Task: estimate the DFT-r2SCAN result for trigonal SrIr$_2$As$_2$ (space group P3$_2$21).
Answer: V/N 21 Å³ per atom

Task: estimate the DFT-r2SCAN result for rhombohedral RbBrF$_2$ (space group R$\bar{3}$m).
Answer: V/N 27 Å³ per atom

Task: estimate the DFT-r2SCAN result for pyrochlore erbium ruthenate.
Answer: V/N 12 Å³ per atom
In experiments on it, the volume is 11.73 Å³/atom (diffraction).

Task: estimate the DFT-r2SCAN result for AmSF (space group P4/nmm).
Answer: V/N 18 Å³ per atom

Task: estimate the r2SCAN+rVV10 result for orthorhombic ruthenium arsenide (space group Pnma).
Answer: V/N 15 Å³ per atom

Q: What does DFT (LDA) give for cadmium telluride?
A: The V/N is 33 Å³ per atom.
Measurements on CdTe (F-43m) find a volume of 34.01 Å³/atom (diffraction).

Task: estimate the DFT-r2SCAN result for orthorhombic AcBrF$_2$ (space group Cmcm).
Answer: V/N 22 Å³ per atom

Task: estimate the DFT-r2SCAN result for a random mixed crystal of Sr$_{0.917}$Ca$_{0.083}$Ta$_2$O$_6$ (space group Pnma).
Answer: V/N 13 Å³ per atom